## orthorhombic Mo3Ni2Ta [Fmm2, No. 42]
hybrid DFT (HSE06) results
bulk modulus B0: 258 GPa

## rhombohedral BiNa4Np3S8 [R-3m, No. 166]
hybrid DFT (HSE06) results
calculated VBM–CBM gap: 1.65 eV

## hexagonal Cu3Ni2Ti3 [P-62m, No. 189]
DFT (r2SCAN) results
Ti–Ni nearest-neighbor distance: 2.45 angstrom
Ni–Cu nearest-neighbor distance: 2.55 angstrom

## monoclinic O8P2SbV [P21/m, No. 11]
r2SCAN+U and HSE06 results
high-frequency dielectric constant ε∞: 3.34
ε0 − ε∞: 7.02
optical refractive index: 1.83
birefringence δ: 0.171
sub-gap reflectivity R: 0.086
clamped-ion polarisability: 16.3 Å³ per formula unit

## sulphotsumoite (Bi3STe2)
r2SCAN+rVV10 results
density of states at the Fermi energy: 0.033 per eV per atom

## tetragonal AsBiOSr4 [I4mm, No. 107], temperature: 600 K
r2SCAN+rVV10 results
phonon thermal conductivity: 0.97 W/(m K)
isotopically pure κph: 0.97 W/(m K)
lattice thermal conductivity κL for 100 nm grains: 0.81 W/(m K)
lattice heat diffusivity: 0.70 mm²/s
ρc_v: 1.39 MJ/(m³ K)
heat-capacity-weighted anharmonic linewidth (% of frequency): 7.3

## rhombohedral NaO8S2V [R-3, No. 148]
r2SCAN+U results
hole effective mass in the ab plane: 4.2 m_0

## trigonal Cs3F9HgMg2 [P-3m1, No. 164]
DFT (r2SCAN) results
electron DOS effective mass: 0.89 m_0
conduction band effective density of states Nc at 300 K: 2.1e+19 per cm³
energy distance from the lowest conduction band to the next: 4.67 eV
effective mass (holes): 6.6 m_0
valence band DOS mass: 15 m_0
valence-band effective DOS at 300 K: 1.5e+21 per cm³

## LaTa2Ge2 [I4/mmm]
DFT (r2SCAN) results
atomic volume: 20.7 Å³ per atom

## monoclinic Cu2Na2Se3 [C2/m, No. 12]
DFT (r2SCAN) results
ΔEf: -0.67 eV/atom

## La2AuGa4Al3 [P-4m2]
DFT (r2SCAN) results
density of states at the Fermi energy: 0.23 per eV per atom

## orthorhombic lanthanum gallate [Pnma, No. 62]
r2SCAN+rVV10 results
magnetization M: 0.00 μB/atom

## orthorhombic BaBi2CaCd [Cmc21, No. 36]
r2SCAN+rVV10 results
E_above_hull: 0.0 meV atom⁻¹
E_coh: 3.10 eV/atom
D_calc: 6.84 g/cm3
formation energy E_f calculated with spin–orbit coupling (SOC): -0.909 eV/atom

## tetragonal CrO5P [P42/mbc, No. 135]
r2SCAN+U results
D_calc: 3.14 g/cm3
ΔE vs. competing phases: 45 meV atom⁻¹

## delafossite copper gallium oxide, silicon-for-gallium substitution, at the defect's most favorable μ limit
r2SCAN with HSE06 band edges results
remark: further charges may be stable
formation energy with the Fermi level at midgap: 1.50 eV

## monoclinic Ca9CdO10 [C2/m, No. 12], lanthanum-for-calcium substitution, Wyckoff position 4h (0, 0.3, 0.5), at the chemical potential limit most favourable to the defect
r2SCAN with HSE06 band edges results
remark: further charges may be stable
formation energy with the Fermi level at midgap: 0.52 eV

## trigonal Ba3Hf2O9Ti [P-3m1, No. 164], (10-10) surface, terminated by half a layer of O, with BaHfO, 2 O and BaHfO beneath, from the bulk band edges
hybrid DFT (HSE06) results
surface IP: 7.18 eV

## fluorite calcium fluoride, pair made of the calcium vacancy and a sodium-for-calcium substitution
hybrid DFT (HSE06) results
remark: the host may rearrange around Na_Ca–v_Ca(0)
net spin magnetic moment ms at defect charge 0: 1 μB

## Ca5RhAu4 [P4/mmm]
DFT (r2SCAN) results
C11: 88.4 GPa
C12: 43.9 GPa
C13: 45.6 GPa
C33: 83.0 GPa
C44: 28.2 GPa
C66: 26.8 GPa

## B1 potassium hydride
r2SCAN+D3 results
atomic volume: 22.0 Å³ per atom
measured: volume 23.15 Å³/atom (diffraction)

## P6/mmm YSi2(11-20) on P-1 In4Sn3O12(001)
r2SCAN+rVV10 results
remark: this method failed a lab check: work of separation
work of interfacial separation: 1.99 J/m2

## Rb2Se (110) (Fm-3m)/SrTiO3 (110) (Pm-3m)
r2SCAN+rVV10 with HSE06 band edges results
hole barrier from Rb2Se into SrTiO3: 1.51 eV
electron barrier from SrTiO3 into Rb2Se: 0.806 eV

## K(F2)2(HF2) [C2/m]
hybrid DFT (HSE06) results
calculated VBM–CBM gap: 4.92 eV

## cubic AuCu4Th [F-43m, No. 216]
DFT (r2SCAN) results
calculated VBM–CBM gap: 0.00 eV

## rhombohedral CaO6Y2Zr [R3, No. 146]
DFT (r2SCAN) results
band center of the strongest IR absorption: 309 cm-1
IR intensity of the most intense mode: 2513 km/mol
total IR intensity: 9460 km/mol
ωLO,max: 658 cm-1

## tetragonal GaHf2 [I4/mcm, No. 140]
LAK results
density of states within about 0.4 eV of the Fermi energy: 0.851 states/eV per atom

## Sc3Co2Ru [P4/mmm]
DFT (r2SCAN) results
ΔEf: -0.39 eV/atom

## tetragonal FeHfMg2Rh4 [P4/mmm, No. 123]
DFT (r2SCAN) results
average imaginary part of the interband relative permittivity (800–2500 nm): 36

## orthorhombic ordered K1.5Na0.5S [Ibam, No. 72]
r2SCAN+rVV10 results
atomic volume: 28.9 Å³ per atom

## monoclinic KO6Rb3Rh2 [C2/m, No. 12]
DFT (r2SCAN) results
E_above_hull: 88 meV atom⁻¹
E_coh: 3.76 eV/atom
D_calc: 3.77 g/cm3

## trigonal NpO6ScSr [P-31c, No. 163]
r2SCAN+SOC results
VB spin splitting: 0.00 meV
k-linear spin-splitting coefficient of the valence band: 0.00 eV Å
SOC-induced conduction-band spin splitting: 0.00 meV
CB spin-splitting coefficient α: 0.00 eV Å

## monoclinic ordered Ga0.125Al0.875N [Cm, No. 8], Al 2p level, reference: aluminium, in space group 225
DFT (r2SCAN) results
core-level binding energy referenced to the VBM: 71.41 eV
core-level shift (CLS): -1.29 eV
initial-state contribution to the core-level shift: -3.13 eV
final-state contribution to the CLS: 1.85 eV